| formula | symmetry | system | theory | magnetic moment [μB per atom] | observed |
|---|---|---|---|---|---|
| AuMg$_{2}$ | #180 | - | r2SCAN meta-GGA | 0.00 | - |
| As$_{4}$Ga$_{3}$Mn | #215 | - | r2SCAN meta-GGA | 0.50 | - |
| IrNiO$_{6}$Zn$_{2}$ | #14 | - | r2SCAN+U | 0.00 | - |
| HNaO$_{9}$SSeSr$_{2}$ | #152 | - | r2SCAN meta-GGA | 0.00 | - |
| AgCuNi$_{8}$ | #83 | on the lattice of Pt8CuAg | DFT (PBEsol) | 0.52 | - |
| O$_{4}$Pb$_{2}$Zr | #68 | - | HSE06 hybrid DFT | 0.00 | - |
| Rh$_{5}$VZr$_{6}$ | #71 | - | r2SCAN meta-GGA | 0.20 | - |
| Hf2N | Pnnm | - | r2SCAN meta-GGA | 0.00 | - |
| MnSbSe$_{5}$Sn$_{2}$ | #36 | - | r2SCAN+rVV10 | 0.00 | - |
| lutetium nickel borocarbide | #139 | - | MS2 | 0.00 | - |
| ordered BaTe$_{0.2}$S$_{0.8}$ | #166 | - | r2SCAN+rVV10 | 0.00 | - |
| Rh2ZnIn | Fm-3m | - | r2SCAN+rVV10 | 0.00 | - |
| F$_{12}$Na$_{6}$V | #2 | - | r2SCAN meta-GGA | 0.00 | - |
| Fe$_{2}$GaNi | #123 | - | r2SCAN meta-GGA | 1.39 | Fe2GaNi (inverse Heusler, Hg2CuTi type, F-43m): saturation moment per atom = 1.222 μB (SQUID magnetometry) |
| K2HfTe2Cl | P-3m1 | - | DFT (PBEsol) | 0.00 | - |
| Co$_{2}$NbTe$_{3}$ | #11 | - | r2SCAN+rVV10 | 0.00 | - |
| Ag$_{2}$BaSnTe$_{4}$ | #23 | - | r2SCAN meta-GGA | 0.00 | - |
| CdCu$_{2}$O$_{4}$ | #88 | - | r2SCAN meta-GGA | 0.00 | - |
| LuO$_{19}$Ta$_{7}$ | #188 | - | r2SCAN meta-GGA | 0.00 | - |
| VOF3 | Cmcm | - | r2SCAN+U+rVV10 | 0.00 | - |
| Ir$_{7}$Ni | #225 | - | DFT (PBEsol) | 0.25 | - |
| Cs2CdMnCl6 | Fm-3m | - | r2SCAN+U+rVV10 | 0.00 | - |
| Al$_{2}$HfSe$_{5}$ | #62 | - | r2SCAN+rVV10 | 0.00 | - |
| 2H delafossite copper(I) chromite | - | spins parallel | DFT (PBEsol) | 0.75 | - |